DFT results

formula  symmetry  case  theory  remark  result  lab value
LiEu₂Al(CN₂)₄  C2/c  -  r²SCAN shifted to the HSE06 gap  -  calculated onset above band gap 0.04 eV; onset of direct absorption at 10 per μm 2.71 eV; direct absorption at 589 nm 0.00 per μm; efficiency of an ideal solar cell 0.5 μm thick by direct absorption 15.3 %  -
Mo2W5  R-3m  -  HISS  -  calculated band gap 0.00 eV  -
Lu₂Cu₆ScIn₃O₁₂  R3̄  -  r²SCAN+U  -  density 6.58 g/cm³; energy above competing phases 17 meV/atom  -
MgTe(101̄0) [P6₃mc] on a BaHI(001) [P4/nmm] substrate  -  -  r²SCAN+rVV10  -  work of separation 0.241 J/m²; shortest distance across 3.20 Å; interface dipole 0.239 eV  -
Tl₃MgHg₂F₉  P3̄m1  -  DFT (r2SCAN)  -  electron mass (in the ab plane) 2.6 m_e; electron mass (along c) 1.8 m_e  -
amorphous Hf85Si15 oxynitride with 42% N  -  -  r²SCAN+rVV10  a learned potential made the glass  density 8.96 g/cm³  -
Cs2Rb2HgSb2  R-3m  +2% biaxial strain in the (0001) plane, other dimensions held  DFT (r2SCAN)  -  hole mass (harmonic mean over directions) 1.346 m_e; energy relative to the unstrained cell 2.957 meV/atom; mean in-plane stress, positive in tension 0.455 GPa  -
AlCr4Se8  F-43m  -  DFT (r2SCAN)  -  magnetisation 0.45 T; spin polarisation at Fermi level 100 %  -
PtSe4  P21/c  -  r²SCAN + SOC  The undoped crystal's own electrons and holes change the coefficient by 10 μV/K or more up to 10²¹ per cm³ at 300 K, up to 10²¹ at 600 K and up to 10²¹ at 900 K, and the second set's often at heavier doping and lower temperature too. Those values, of which some even have their sign reversed, hang on the overlap, and on giving electrons and holes the same relaxation time. r2SCAN can close a real gap. HSE06 gives these bands no gap  undoped carriers of each sign (300 K) 4.4e+20 per cm³; undoped carriers of each sign (600 K) 5.3e+20 per cm³; undoped carriers of each sign (900 K) 6.8e+20 per cm³  -
pre-perovskite lead titanium oxide  I4/m  -  r²SCAN shifted to the HSE06 gap  -  refractive index at long wavelengths 2.26; electronic permittivity 5.09; refractive index at 589 nm 2.34; birefringence at long wavelengths 0.040; birefringence at 589 nm 0.046; Abbe number 20  PbTiO3 (P4mm): refractive index 2.668 (ceramic, at 633 nm, 300 K, ellipsometry), electronic permittivity 7 (300 K)
P63mc CdSe(0001)A on C2/m Ga4GeO8(20-1)  -  -  r²SCAN+rVV10  -  work of separation 0.84 J/m²; shortest distance across 2.28 Å; interface dipole -1.28 eV  -
3C-SiC  F-43m  N on C's site next to O on C's site  DFT (r2SCAN)  -  binding energy (positive if they attract) (N_C(+1) + O_C(+2) → N_C–O_C(+3)) -0.87 eV; binding energy (positive if they attract) (N_C(+1) + O_C(+1) → N_C–O_C(+2)) -0.50 eV; binding energy (positive if they attract) (N_C(+1) + O_C(0) → N_C–O_C(+1)) -0.20 eV  -